Simulation summary

Compound & Space group & System & Functional & Remark & Result & measured \\
\hline
AlKGe2O6 & C2/c & - & r²SCAN & - & volume 14.6 Å³/atom & - \\
BiSiTe3 & R-3 & silicon-site vacancy & r2SCAN+rVV10 with HSE06 band edges & further charges may be stable & zero phonon line (hole capture at charge -3) 1.05 eV; relaxation energy (hole capture at charge -3) 0.18 eV; mean phonon energy (hole capture at charge -3) 13 meV; lower bound on the Huang Rhys factor (hole capture at charge -3) 13.8; classical barrier to nonradiative capture (hole capture at charge -3) 1.07 eV; emission peak if radiative (hole capture at charge -3) 0.87 eV & - \\
CuRh2Pr2 & C2/c & - & r²SCAN & - & volume 20.9 Å³/atom & - \\
InSr3O & C2/c & - & r2SCAN+rVV10 & - & elastic constant (C44) 14.9 GPa; elastic constant (C55) 7.8 GPa; elastic constant (C66) 13.5 GPa; elastic constant (C15) 4.6 GPa; elastic constant (C25) 2.7 GPa; elastic constant (C35) -7.8 GPa & - \\
LaFeO3 (lanthanum orthoferrite) & Pm-3m & - & PBEsol & - & volume 11.0 Å³/atom & LaFeO3 (Pnma): volume = 12.10 Å³/atom (50 K, diffraction) \\
Sn7Au5 & C2/m & - & r²SCAN & - & interband ε2 (3 eV) 8.3; interband ε2 (5 eV) 3.1 & - \\
Fe2Al2SiTe2 & C2/m & - & r²SCAN & - & density 5.19 g/cm³; energy above competing phases 133 meV/atom; cohesive energy 3.96 eV/atom; states at Fermi level 0.31 per eV per atom & - \\
AlScB4 & P6/mmm & - & r²SCAN & - & volume 9.2 Å³/atom & - \\